Compound  Symmetry  System  Functional  Remark  Result  experiment
trigonal Sr5Bi2Te2S6  P-3m1, #164  absolute temperature 600 K  r2SCAN+rVV10  -  phonon frequency at 50% of cumulative κ_lat (grain size 100 nm) 54 cm^-1; phonon frequency at 90% of cumulative κ_lat (grain size 100 nm) 141 cm^-1  -
In5PAs4  I-4m2  -  r2SCAN meta-GGA  -  lowest optical phonon frequency at Γ (imaginary shown as negative) 45.22 cm^-1  -
orthorhombic BaMg5Pd2  Immm, #71  -  r2SCAN meta-GGA  -  Pd quadrupolar coupling constant CQ (absolute value) 48.8 MHz; highest-frequency Pd NQR line 14.0 MHz  -
rhombohedral RhIrPdPt  R3m, #160  -  r2SCAN meta-GGA  -  R(450 nm) 70 %; R(550 nm) 75 %; R(633 nm) 75 %; R(650 nm) 76 %  -
delafossite AgInO2  R-3m  -  WC  -  lowest optical phonon frequency at Γ (imaginary shown as negative) 75.07 cm^-1  -
gamma'-MoC  P63/mmc  on the lattice of MoN  r2SCAN-L  -  density of states within about 0.2 eV of the Fermi energy 0.338 states/eV per atom  -
Rb2SrCaP2  P-4m2  -  HSE06 hybrid DFT  -  theoretical Eg 1.97 eV  -
CrO2  Pbcn  -  r2SCAN+U  -  atomic volume 9.4 Å³/atom  CrO2 (P42/mnm): volume 9.50 Å³/atom (diffraction)
InTaO4(110) (P2/c) covered by SiC(110) (F-43m)  -  -  r2SCAN+rVV10  -  interface separation energy 2.50 J m⁻²; shortest interatomic distance across the interface 1.67 Å; interface dipole potential 0.98 eV  -
rhombohedral GdBiO3  R-3, #148  -  r2SCAN meta-GGA  -  elastic tensor component C15 -5.8 GPa  -
orthorhombic CdHgZnS3  Imm2, #44  -  r2SCAN meta-GGA  -  heat of formation -0.67 eV/atom  -
rhombohedral Mn7F16  R-3, #148  -  r2SCAN+U  -  conduction-band density-of-states effective mass 13 mₑ; Nc at 300 K 1.1e+21 cm⁻³; E(next same-spin CB) − E(lowest CB) 0.00 eV; effective mass of a hole (m*h) 7.9 mₑ; density of states effective mass of holes 10 mₑ; effective density of states for holes at T = 300 K 8.3e+20 cm⁻³  -
tetragonal ordered Mg0.25Cd0.25Zn0.5Se  I-42m, #121  -  r2SCAN+D3(BJ)  -  orientationally averaged electronic relative permittivity εr,∞ 5.783; mean long-wavelength refractive index 2.405  -
Cs4VTe4  P42/nmc  -  r2SCAN+rVV10  -  E_above_hull 11 meV per atom; E_coh per atom 3.06 eV/atom; crystallographic density Dx 4.18 g cm⁻³; DFT+SOC formation energy -1.045 eV/atom  -
amorphous Na2Si2O5  -  Ti on Si's site  HSE06 hybrid DFT  this method missed its lab check; a learned potential made the glass; HSE06 spreads holes too much in silica  standard deviation over sites of the vertical charge transition level above the VBM, charge -1 to 0 0.18 eV; standard deviation over sites of the vertical charge transition level above the VBM, charge -2 to -1 0.38 eV  -
cubic Nb3Mn3C  Fd-3m, #227  -  DFT (PBEsol)  -  net spin moment 0.38 Bohr magnetons per atom  -
monoclinic LaSb3Te6  P2_1/m, #11  H interstitial  DD-RSH-CAM  -  (1+/1-) level relative to the valence band maximum 0.41 eV; (1+/1-) level's depth below the conduction band minimum 0.33 eV  -
tetragonal Y3ScAu4  P4/mmm, #123  -  r2SCAN meta-GGA  -  heat of formation -0.89 eV/atom  -
rhombohedral Co3Ga4  R-3m, #166  -  r2SCAN meta-GGA  -  mean phonon frequency ⟨ω⟩ for Co atoms 200 cm^-1; mean phonon frequency ⟨ω⟩ for Ga atoms 172 cm^-1  -
BaSnO3(110) (Pm-3m) covered by B2O3(01-11) (P3_121)  -  -  r2SCAN+rVV10  -  interface separation energy 1.08 J m⁻²; shortest interatomic distance across the interface 1.45 Å; interface dipole potential 2.39 eV  -
Y2MoO6  P42/mnm  -  r2SCAN meta-GGA  -  bulk modulus 172 GPa  -
monoclinic MgIn2F8  C2/m, #12  -  r2SCAN meta-GGA  -  square root of the a-axis mean-square displacement of F at 298 K 0.102 Å; root-mean-square displacement of fluorine atoms along b at 298 K 0.119 Å; F c-axis RMS displacement at 298 K 0.113 Å  -
NbCo2Zn  Fm-3m  +1.2% biaxial strain in the (001) plane  PET-OMat-S (machine-learned potential)  without LO-TO splitting  highest phonon wavenumber at q = 0 (without LO–TO splitting) 221 cm^-1  -
cubic Gd4PdGa12  Im-3m, #229  -  r2SCAN meta-GGA  -  largest local moment 7.11 μB; Js 0.00 T; abs(P(EF)) 0.00 %; lowest energy among non-FM spin configurations, referenced to FM -22 meV per magnetic atom  -
NiMnIn2O6  P21/c  at 300 K  r2SCAN+U  -  phononic part of the thermal conductivity 3.4 W m-1 K-1; lattice thermal conductivity κ_pure of isotopically pure material 3.4 W m-1 K-1; lattice thermal conductivity at a grain size of 100 nm 2.5 W m-1 K-1; lattice component of thermal diffusivity 1.1 mm²/s; isochoric heat capacity per unit volume 3.06 MJ/(m³ K); mode-heat-capacity-weighted average anharmonic linewidth as a percentage of frequency 3.7  -
monoclinic CaGa2Cl8  C2/c, #15  -  r2SCAN+rVV10  -  closest Ga–Cl contact distance 2.18 Å; closest Ca–Cl contact distance 2.84 Å  -
tetragonal MgSc5Ni4  P4/mmm, #123  -  DFT (PBEsol)  -  atomic volume 16.8 Å³/atom  -
LiTlTiF6  P312  -  r2SCAN meta-GGA  -  energy offset between the first and second valence bands 1.74 eV  -
triclinic C13H9Cl2N5OS2  P-1, #2  -  r2SCAN+rVV10  -  N 2p electron count per atom (filled states) 3.4; occupied N 2p band center relative to the valence band maximum -3.95 eV; S 3p electron count per atom (filled states) 3.8; occupied S 3p band center relative to the valence band maximum -3.32 eV; Cl 3p electron count per atom (filled states) 5.1; occupied Cl 3p band center relative to the valence band maximum -3.14 eV  -
orthorhombic TaVRhPt  Pmmm, #47  -  r2SCAN meta-GGA  -  heat of formation -0.61 eV/atom  -
rhombohedral K3Li3MgI8  R-3m, #166  -  r2SCAN+rVV10  -  heat of formation -1.44 eV/atom  -
Hf2CoPt9  P4/mmm  -  r2SCAN meta-GGA  -  maximum spin moment within an atomic sphere 2.44 μB  -